Calculations on Mg₆PtAg₅ (Cmmm, no. 65) with r²SCAN yield a wavelength (dip in reflectance) of 580 nm and a reflectance (dip in reflectance) of 72 %.
Calculations on Ca₃SiO₅ (P6₃mc, no. 186) with HSE06 yield an electronic permittivity of 2.88, a refractive index of 1.70, a birefringence of 0.000, a reflectance below the gap of 0.067 and an electronic polarisability of 11.3 Å³ per formula unit. When Ca3SiO5 (alite) is measured, the refractive index is 1.7. When Ca3SiO5 (phase not stated) is measured, the size of the birefringence is 0.009.
Calculations on Ag₂Ni₃Cl₈ (C2/m, no. 12) with r2SCAN+U yield a nearest neighbours (Ni–Cl) of 2.39 Å and a nearest neighbours (Ag–Cl) of 2.57 Å.
Calculations on La₄GaSn₃ (Pmm2, no. 25) with r²SCAN yield an elastic constant (C11) of 98.9 GPa, an elastic constant (C12) of 47.5 GPa, an elastic constant (C13) of 25.3 GPa, an elastic constant (C22) of 88.7 GPa, an elastic constant (C23) of 36.6 GPa and an elastic constant (C33) of 116 GPa.
With r2SCAN+U, we obtain for GdFeO3-type LaTiO₃ a volume of 12.6 Å³ per atom. Experiment gives LaTiO3 (Pnma) a volume of 12.52 Å³/atom (diffraction).
Calculations on SrGdCuSe₃ (Pnma, no. 62) with r2SCAN+rVV10 and PBEsol yield a static permittivity of 15.5.
With r2SCAN+rVV10, we obtain for PbIrCl₆ (P1̄, no. 2) a field gradient Vzz (Pb) of 4.69 ×10²¹ V/m² and a field gradient's asymmetry (Pb) of 0.98.
Calculations on La4MgMo2O12 (P-1) with r2SCAN+U yield a distance to the next valence band of its spin of 0.19 eV.
With r²SCAN, we obtain for the (021) surface of BaVN₂ (Cmce, no. 64) (Ba termination above N, from the bulk band edges) a surface electron affinity of 1.92 eV.
With r²SCAN, we obtain for La₃YSc₄O₁₂ (Pm, no. 6) (calculated at 600 K) a cubic forces at classical thermal displacements percent of harmonic of 19, a four phonon percent of heat carrying phonons scattering of 17 and a tunnelling percent of conductivity of 33.
With PBEsol, we obtain for IrPt₂Cu₃ (Pmmm, no. 47) (at the lattice parameters of CoPt₂Cu₃) a density of states within about 0.2 eV of the Fermi level of 0.706 states/eV per atom, a shear modulus (Hill average) of 85.84 GPa, a Young's modulus (Hill average) of 235.2 GPa, a Poisson's ratio (Hill average) of 0.370, a longitudinal speed of sound in a polycrystal of 4.944 km/s and a transverse speed of sound in a polycrystal of 2.245 km/s.
With r²SCAN, we obtain for LaCr₂B₆ (Immm, no. 71) an elastic constant (C11) of 384 GPa, an elastic constant (C12) of 67.3 GPa, an elastic constant (C13) of 68.7 GPa, an elastic constant (C22) of 365 GPa, an elastic constant (C23) of 126 GPa and an elastic constant (C33) of 495 GPa.
Calculations on Ti3Mn (Immm) with r²SCAN yield an elastic constant (C44) of 83.8 GPa, an elastic constant (C55) of 76.9 GPa and an elastic constant (C66) of 48.6 GPa.
Calculations on GdAgGe (P6̄2m, no. 189) with r²SCAN yield an elastic constant (C11) of 146 GPa, an elastic constant (C12) of 49.0 GPa, an elastic constant (C13) of 62.0 GPa, an elastic constant (C33) of 153 GPa and an elastic constant (C44) of 63.7 GPa.
Calculations on CuAlSe₂ (110) grown on Gd₂O₃ (110) with r2SCAN+rVV10 yield a work of separation of 1.63 J/m², a shortest distance across of 1.76 Å and an interface dipole of 3.32 eV.
Calculations on Sc3Co5B2 (P4/mbm) with r²SCAN yield a nearest neighbours (Co–B) of 2.05 Å, a nearest neighbours (Sc–B) of 2.60 Å and a nearest neighbours (Sc–Co) of 2.62 Å.